DFT results

Sc3Ru2Ga (P4/mmm) / HSE06 / formation energy from the elements -0.80 eV/atom
AlB2-type ScB2 / PBEsol / formation energy from the elements -0.89 eV/atom [lab value: formation enthalpy -307 kJ/mol (298 K, solute-solvent drop calorimetry)]
monoclinic Ag2CO3 / r²SCAN / formation energy from the elements -0.85 eV/atom [lab value: formation enthalpy -505.8 kJ/mol, or -0.8737 eV/atom (298 K)]
CrAmCmHfO6 (F-43m) / r2SCAN+U / formation energy from the elements -3.18 eV/atom
HfZrC2 (No. 194) / r2SCAN-L (remark: doubtful: it includes the strain energy of another functional's geometry) / formation energy from the elements -0.97 eV/atom
MnIrB (No. 62) / r²SCAN / formation energy from the elements -0.44 eV/atom
Ba3Ca2Mg2Au4 (P-3m1) / r²SCAN / formation energy from the elements -0.58 eV/atom
Zr4Ni8AlGaSb2 (C2/m) / SevenNet-l3i5 (machine-learned potential) / formation energy from the elements -0.61 eV/atom
Zr4Sc2C3 (No. 12) / BEEF-vdW / formation energy from the elements -0.61 eV/atom
Fe5PtNi6 (Cmmm) / N12 (remark: doubtful: it includes the strain energy of another functional's geometry) / formation energy from the elements -0.05 eV/atom
Zn5OS4 (P1) / r²SCAN / formation energy from the elements -1.06 eV/atom
Mg4Pd2AgAu (R-3m) / r²SCAN / formation energy from the elements -0.56 eV/atom
ScInSnBr6 (No. 149) / r2SCAN+rVV10 / formation energy from the elements -1.27 eV/atom
Al3PAs2 (No. 119) / r²SCAN / formation energy from the elements -0.66 eV/atom
Cs2Pt(IO3)6 (No. 148) / r²SCAN / formation energy from the elements -0.59 eV/atom
BaMgAg (No. 139) / WC / formation energy from the elements -0.23 eV/atom
MnNi7Bi2As2 (No. 139) / r²SCAN / formation energy from the elements -0.10 eV/atom
BeCdSn2Bi4 (No. 82) / r2SCAN+rVV10+SOC / formation energy from the elements 0.15 eV/atom
Na2GeSiS4 (No. 31) / HSE06 / formation energy from the elements -0.86 eV/atom
Mg3Pt5F24 (R-3) / r²SCAN / formation energy from the elements -2.14 eV/atom
VSi (No. 62) / r2SCAN-L / formation energy from the elements -0.33 eV/atom
Ra3MgNb2O9 (P-3m1) / r²SCAN / formation energy from the elements -3.12 eV/atom
Sr5Pt2CuAgSb4Cl2 (P2/m) / r2SCAN+rVV10 / formation energy from the elements -1.32 eV/atom
InTe (No. 187) / r2SCAN+rVV10 / formation energy from the elements -0.44 eV/atom [lab value: InTe (I4/mcm): formation enthalpy -71.2 kJ/mol (298.15 K, direct synthesis in a calorimetric bomb)]
In2Ge2Te5 (No. 11) / r2SCAN+rVV10 / formation energy from the elements -0.23 eV/atom
ScInS3 (Cmc21) / r2SCAN+D3(BJ) / formation energy from the elements -1.51 eV/atom
Rb4LiSn8TeBr3Cl16 (No. 1) / HSEsol / formation energy from the elements -1.28 eV/atom
In7Ge5 (No. 25) / HSE06 (remark: doubtful: it includes the strain energy of another functional's geometry) / formation energy from the elements 0.21 eV/atom
La3Pd4Ge4 (No. 71) / r²SCAN / formation energy from the elements -0.97 eV/atom
LaScTe3 (No. 62) / r2SCAN+rVV10 / formation energy from the elements -1.65 eV/atom
TiNi (No. 139) / r²SCAN / formation energy from the elements -0.35 eV/atom [lab value: TiNi (phase not stated): formation enthalpy -67.8 kJ/mol, or -0.351 eV/atom]
Ba2Au4Ga3Al (P-4m2) / r²SCAN / formation energy from the elements -0.63 eV/atom